DFT results

| crystal | space group | measured | method | result |
|---|---|---|---|---|
| Ca3Al2Ge3O12 | Ia-3d | - | DFT (r2SCAN) | shear modulus 94 GPa; elastic modulus (E) 234 GPa |
| Ba4GeP | P4/mmm | - | DFT (r2SCAN) | shear modulus 12.2 GPa; elastic modulus (E) 31.8 GPa; Poisson's ratio ν 0.30; calculated density 4.48 g/cm3; bulk modulus 27.0 GPa; AU 1.9 |
| Ba2Mg5Ag5 | Pmmm | - | DFT (r2SCAN) | shear modulus 18.4 GPa; elastic modulus (E) 48.3 GPa; Poisson's ratio ν 0.31; calculated density 5.20 g/cm3; bulk modulus 42.2 GPa; AU 0.49 |
| TaOsIr | Cmcm | - | DFT (r2SCAN) | shear modulus 134 GPa; elastic modulus (E) 353 GPa |
| LaSm3O6 | Cm | - | DFT (r2SCAN) | shear modulus 53 GPa; elastic modulus (E) 142 GPa |
| B6As | R-3m | density 3.59 g/cm³ (boron carbide type, rhombohedral, 300 K, pycnometric), bulk modulus 150 GPa (powder, 300 K, synchrotron X-ray diffraction in a diamond anvil cell) | DFT (r2SCAN) | shear modulus 184 GPa; elastic modulus (E) 418 GPa; Poisson's ratio ν 0.14; calculated density 3.60 g/cm3; bulk modulus 190 GPa; AU 0.03 |
| Sr3Ca4Ag4 | Immm | - | DFT (r2SCAN) | shear modulus 10.0 GPa; elastic modulus (E) 26.7 GPa; Poisson's ratio ν 0.33; calculated density 3.90 g/cm3; bulk modulus 26.9 GPa; AU 0.67 |
| WRe2C2 | P6_3/mmc | - | DFT (r2SCAN) | shear modulus 284 GPa; elastic modulus (E) 694 GPa |
| KMnBr3 | Pnma | density 3.87 g/cm³ (NH4CdCl3 type, powder, X-ray) | r2SCAN+U+rVV10 | shear modulus 12.9 GPa; elastic modulus (E) 33.0 GPa; Poisson's ratio ν 0.28; calculated density 3.95 g/cm3; bulk modulus 24.5 GPa; AU 0.49 |
| Ba2IrZn | R3m | - | r2SCAN+rVV10 | shear modulus 6 GPa; elastic modulus (E) 17 GPa |
| Ti5Fe4Ir | P4/mmm | - | DFT (r2SCAN) | shear modulus 73.5 GPa; elastic modulus (E) 173 GPa; Poisson's ratio ν 0.18; calculated density 7.93 g/cm3; bulk modulus 86.6 GPa; AU 0.27 |
| Tl2MgF4 | I4/mmm | - | DFT (r2SCAN) | shear modulus 9 GPa; elastic modulus (E) 26 GPa |
| ZnIn2Te2S2 | P1 | - | r2SCAN+rVV10 | shear modulus 18.7 GPa; elastic modulus (E) 47.9 GPa; Poisson's ratio ν 0.28; calculated density 5.12 g/cm3; bulk modulus 35.9 GPa; AU 1.9 |
| La6Al2Ge | P-62m | - | DFT (r2SCAN) | shear modulus 16.3 GPa; elastic modulus (E) 43.1 GPa; Poisson's ratio ν 0.33; calculated density 5.58 g/cm3; bulk modulus 41.3 GPa; AU 0.08 |
| PdAuS2 | R-3m | - | DFT (r2SCAN) | shear modulus 12.6 GPa; elastic modulus (E) 36.0 GPa; Poisson's ratio ν 0.43; calculated density 7.59 g/cm3; bulk modulus 70.8 GPa; AU 22 |
| YMoO4 | C2/c | - | r2SCAN+U | shear modulus 75.3 GPa; elastic modulus (E) 196 GPa; Poisson's ratio ν 0.30; calculated density 5.65 g/cm3; bulk modulus 160 GPa; AU 0.16 |
| MnV4O12 | P1 | - | r2SCAN+U | shear modulus 44.0 GPa; elastic modulus (E) 113 GPa; Poisson's ratio ν 0.29; calculated density 4.05 g/cm3; bulk modulus 87.7 GPa; AU 1.7 |
| C3HClS3 | P21/c | - | r2SCAN+rVV10 | shear modulus 5.3 GPa; elastic modulus (E) 13.8 GPa; Poisson's ratio ν 0.31; calculated density 1.99 g/cm3; bulk modulus 11.8 GPa; AU 1.3 |
| Fe8Co2Ni | C2/m | - | DFT (r2SCAN) | shear modulus 91.1 GPa; elastic modulus (E) 235 GPa; Poisson's ratio ν 0.29; calculated density 8.15 g/cm3; bulk modulus 189 GPa; AU 0.91 |
| Zr6C2O3N | C2/m | - | DFT (r2SCAN) | shear modulus 113 GPa; elastic modulus (E) 289 GPa; Poisson's ratio ν 0.27; calculated density 7.02 g/cm3; bulk modulus 213 GPa; AU 0.35 |
| ordered Na1.5Li1.5As | Cmce | - | DFT (r2SCAN) | shear modulus 19 GPa; elastic modulus (E) 48 GPa |
| inverse spinel NiMn2O4 | Imma | NiMn2O4 (Fd-3m): bulk modulus 206 GPa | r2SCAN+U | shear modulus 56.9 GPa; elastic modulus (E) 154 GPa; Poisson's ratio ν 0.35; calculated density 5.21 g/cm3; bulk modulus 175 GPa; AU 0.91 |
| VCr2Ir5 | Immm | - | DFT (r2SCAN) | shear modulus 189 GPa; elastic modulus (E) 466 GPa; Poisson's ratio ν 0.23; calculated density 16.9 g/cm3; bulk modulus 289 GPa; AU 0.48 |
| MgTi2Co2Ir2Al | P-4m2 | - | DFT (r2SCAN) | shear modulus 89.3 GPa; elastic modulus (E) 231 GPa; Poisson's ratio ν 0.29; calculated density 9.84 g/cm3; bulk modulus 185 GPa; AU 0.57 |